DFT results

Q: What does r2SCAN with HSE06 band edges give for the point defect F_O in strontium calcium oxide SrCa₃O₄ in Pm3̄m (Wyckoff 3d, x = 0.5, y = 0, z = 0, most favourable chemical potentials for this defect)?
A: The formation energy with Fermi level in mid gap is -0.85 eV.

Q: What does r2SCAN+rVV10 give for the barium gallium titanium telluride Ba₂GaTiTe₅ in Cmc2₁?
A: The elastic constant (C11) is 75.6 GPa, the elastic constant (C12) is 18.1 GPa, the elastic constant (C13) is 27.9 GPa, the elastic constant (C22) is 44.4 GPa, the elastic constant (C23) is 24.7 GPa and the elastic constant (C33) is 47.8 GPa.

Task: estimate the r2SCAN+U result for the calcium iron tantalum oxide CaFeTaO₅ in C2/c.
Answer: nearest neighbours (Fe–O) 1.85 Å, nearest neighbours (Ta–O) 1.97 Å and nearest neighbours (Ca–O) 2.36 Å

Task: estimate the r2SCAN+rVV10 result for the (01-15) surface of SnGe7Te8 in R3m (ending in 4 Te over 4 Ge, from the bulk band edges).
Answer: surface electron affinity 4.09 eV

Q: What does r2SCAN give for the manganese iridium boride Mn₂Ir₆B in Fm3̄m?
A: The field gradient Vzz (Mn) is -0.55 ×10²¹ V/m², the field gradient's asymmetry (Mn) is 0.00, the quadrupole coupling size (Mn) is 4.38 MHz, the highest NQR line (Mn) is 1.31 MHz and the field gradient Vzz (B) is 0.02 ×10²¹ V/m².

Task: estimate the r2SCAN+rVV10 result for Co(CH4N2S)2(SCN)2 in P-1.
Answer: distance to the next valence band of its spin 0.03 eV

Q: What does r2SCAN give for CeNiRuGe2 in P4/nmm?
A: The electrons per atom (filled shells, Ru 4d) is 7.4, the band centre from the Fermi level (filled shells, Ru 4d) is -2.14 eV, the electrons per atom (filled shells, Ge 4s) is 1.3, the band centre from the Fermi level (filled shells, Ge 4s) is -8.94 eV, the electrons per atom (filled shells, Ge 4p) is 2.8 and the band centre from the Fermi level (filled shells, Ge 4p) is -3.22 eV.

Q: What does r2SCAN give for HgS₂O₇ in P2₁/c?
A: The electron density of states mass is 1.0 m_e, the effective density of conduction states at 300 K is 2.5e+19 per cm³, the distance to the next conduction band is 0.17 eV, the hole mass is 4.7 m_e, the hole density of states mass is 6.5 m_e and the effective density of valence states at 300 K is 4.2e+20 per cm³.

Q: What does r2SCAN+rVV10 give for amorphous 68.1In₂O₃·18.5SnO₂·13.4ZnO (remark: a learned potential made the glass)?
A: The density is 6.78 g/cm³.

Q: What does r2SCAN give for MoTe₂O₇ in P2₁/c?
A: The elastic constant (C44) is 42.4 GPa, the elastic constant (C55) is 31.9 GPa, the elastic constant (C66) is 18.8 GPa, the elastic constant (C15) is 7.0 GPa, the elastic constant (C25) is 3.3 GPa and the elastic constant (C35) is 10.0 GPa.

Q: What does MGGAC give for intermetallic CoGa₂Al₆ in P6̄2m?
A: The density of states within about 0.2 eV of the Fermi level is 0.289 states/eV per atom.

Task: estimate the r2SCAN+rVV10 result for CrSbS₄ in C2/m.
Answer: rms displacement along one axis at 0 K (Cr) 0.042 Å, rms displacement along one axis at 0 K (Sb) 0.036 Å and rms displacement along one axis at 0 K (S) 0.050 Å

Q: What does r2SCAN-L give for Bi substituting for Sb in Pt5SnSb in P4/mmm (1 in 4)?
A: The density of states within about 0.4 eV of the Fermi level is 0.395 states/eV per atom.

Q: What does r2SCAN give for Ca2Ni9Ga in Cmmm (remark: the magnetic order is undecided)?
A: The largest atomic moment is 0.64 μB, the magnetisation is 0.23 T, the size of the spin polarisation at Fermi level is 54 % and the lead of parallel spins over the best other order is 3 meV per magnetic atom.

Q: What does PBEsol give for the niobium silicide NbSi₂ in Cmcm (+1.2% isotropic strain within the (001) plane)?
A: The lowest optical phonon at the zone centre (negative if imaginary) is 99.59 cm⁻¹.

In the lab, Pd3Sn (Pm-3m) shows a = 3.976 Å (single crystal, powder X-ray diffraction).
Task: estimate the r2SCAN result for L12 Pd₃Sn.
Answer: lattice constant a 4.002 Å, density 11.35 g/cm³, mean distance to the nearest neighbour 2.829 Å and mean distance from Pd to its 12 nearest neighbours 2.829 Å